DFT results

According to r2SCAN+rVV10, Rb2Li2P2Se6 (C2/m, No. 12) has a hole mass (along b) of 0.52 m_e, a hole mass (at 8° from a) of 1.2 m_e and a hole mass (at 8° from the normal to the ab plane) of 3.6 m_e.
At the r2SCAN meta-GGA level, Ni2RuPt3 (Cmmm, No. 65) shows a site moments (Ru) of 0.77 μB.
According to r2SCAN meta-GGA, Ag2Mg3F8 (C2/m) has a rms displacement along one axis at 0 K (Ag) of 0.047 Å, a rms displacement along one axis at 0 K (Mg) of 0.053 Å and a rms displacement along one axis at 0 K (F) of 0.064 Å.
According to DFT (PBEsol), CuAlTe2 (I-42d, No. 122) has a formation energy of -0.29 eV/atom.
According to r2SCAN+rVV10 with HSE06 band edges, an antimony-on-sulfur antisite in CuSbS3 (R-3, No. 148) (growth conditions most conducive to defect formation) (remark: further charges may be stable) has a formation energy with Fermi level in mid gap of 2.09 eV.
At the r2SCAN meta-GGA level, ordered Cd0.75Zn0.25O (Pmn21, No. 31) shows a mean phonon frequency of 270 cm-1, a Debye temperature of the mean phonon frequency of 517 K, a widest phonon gap of 115 cm-1, a zero point energy of 50.2 meV/atom and an isochoric specific heat at 298 K of 0.359 J/(g K).
At the r2SCAN meta-GGA level, CaRu2Ga2B (P4/mmm, No. 123) shows a states at the Fermi level of 0.34 per eV per atom.
According to r2SCAN meta-GGA, the (100) NiRuGa2 surface (P4/mmm, No. 123) (terminated by NiGa over RuGa and, on the other side, terminated by RuGa over NiGa) has a mean surface energy of 1.57 J/m² and a mean tensile surface stress averaged over directions of 4.2 N/m.
At the r2SCAN+rVV10 level, La4C2Cl5 (Immm, No. 71) shows an electrons per atom (filled shells, La 5d) of 1.8, a band centre from the Fermi level (filled shells, La 5d) of -3.69 eV, an electrons per atom (filled shells, La 4f) of 0.2, a band centre from the Fermi level (filled shells, La 4f) of -2.97 eV, an electrons per atom (filled shells, C 2p) of 3.0 and a band centre from the Fermi level (filled shells, C 2p) of -3.64 eV.
At the r2SCAN meta-GGA level, Hf2Se (P63/mmc, No. 194) shows a shear modulus of 74 GPa and a Young's modulus of 185 GPa.
At the r2SCAN meta-GGA level, Lu on top of a-SiO2 (remark: a learned potential made the glass) shows an effective work function of 3.294 eV, a work function of the parted electrode of 2.975 eV and a unrelaxed work of separation of 3.993 J/m².
According to r2SCAN + SOC, hexagonal diamond Si (remark: The undoped crystal's own electrons and holes change the coefficient by 10 μV/K or more up to 10¹⁸ per cm³ at 600 K and up to 10¹⁹ at 900 K, and the second set's often at heavier doping and lower temperature too. Those values, of which some even have their sign reversed, hang on the gap, and on giving electrons and holes the same relaxation time. r2SCAN usually makes a gap too narrow. HSE06 gives these bands a gap of 0.95 eV) has a undoped Seebeck coefficient (300 K) of -289 μV/K, a undoped Seebeck coefficient (600 K) of -187 μV/K and a undoped Seebeck coefficient (900 K) of -156 μV/K.
According to r2SCAN+rVV10, Zn4In2As3I5 (Pmm2) has a formation energy of -0.48 eV/atom.
At the HSE06 hybrid DFT level, CsMnUS3 (Cmcm, No. 63) shows a theoretical gap of one spin of 3.50 eV.
At the Boltzmann equation in the hybrid HSE06 level, CaZr(BO3)2 (R-3, No. 148) shows a share of the lattice thermal conductivity that is tunnelling between modes at 300 K by the Boltzmann equation in HSE06 of 4.25 %, a ratio of the best direction's lattice thermal conductivity to the worst's at 300 K by the Boltzmann equation in HSE06 of 1.59, a lattice thermal conductivity in its worst direction at 300 K by the Boltzmann equation in HSE06 of 4.84 W/(m K), a mean width of the phonons, as a share of their frequency, in HSE06 at 300 K of 1.6 % and a mean lattice thermal conductivity at 300 K by the Boltzmann equation in HSE06 of 6.76 W/(m K).
According to r2SCAN meta-GGA, LaGeSbO6 (P312) (at 600 K) has a frequency below which heat is carried in 100 nm grains (50%) of 81 cm-1 and a frequency below which heat is carried in 100 nm grains (90%) of 306 cm-1.
At the r2SCAN meta-GGA level, VPd5 (Cmmm, No. 65) shows a formation energy of -0.22 eV/atom.
At the r2SCAN meta-GGA level, YPd4Au3 (Pmma, No. 51) shows an interband ε2 (0.5 eV) of 69, an interband ε2 (0.75 eV) of 39, an interband ε2 (1 eV) of 28, an interband ε2 (1.25 eV) of 25, an interband ε2 (1.5 eV) of 23 and an interband ε2 (2 eV) of 17.
At the HSE06 hybrid DFT level, Ba4SnGe3O12 (P1, No. 1) ((001) in-plane biaxial strain of -2%) shows a theoretical smallest direct gap of 4.714 eV and a mean in-plane stress, positive in tension of -2.190 GPa.
At the r2SCAN meta-GGA level, sphalerite (ZnS) shows a static dielectric constant of 8.5. Experiment gives it a static permittivity of 7.9 (sphalerite, at radio frequency).
At the r2SCAN meta-GGA level, Pd5Bi2Se2 (C2/m, No. 12) shows a field gradient Vzz (Bi) of 17.8 ×10²¹ V/m², a field gradient's asymmetry (Bi) of 0.00, a quadrupole coupling size (Bi) of 182 MHz, a highest NQR line (Bi) of 30.3 MHz, a field gradient Vzz (Se) of 11.0 ×10²¹ V/m² and a field gradient's asymmetry (Se) of 0.08.
At the r2SCAN meta-GGA level, AlB2-type CrB2 shows a highest mode slope of 5.7 cm-1/GPa, a highest mode Gruneisen parameter of 1.38, a least Gruneisen parameter of modes from 50 cm-1 of 0.63 and a bulk modulus of 222 GPa. When it is measured, the bulk modulus is 240.2 GPa (single crystal, 300 K, rectangular parallelepiped resonance).
According to HSE06 + SOC, Hf2TiNi2Pd2As4 (Pm, No. 6) has a undoped Seebeck coefficient (300 K) of 0 μV/K, a undoped Seebeck coefficient (600 K) of 1 μV/K and a undoped Seebeck coefficient (900 K) of -3 μV/K.
At the DFT (PBEsol) level, TiNb2 (Cmmm, No. 65) shows a lowest optical phonon at the zone centre (negative if imaginary) of 95.16 cm⁻¹.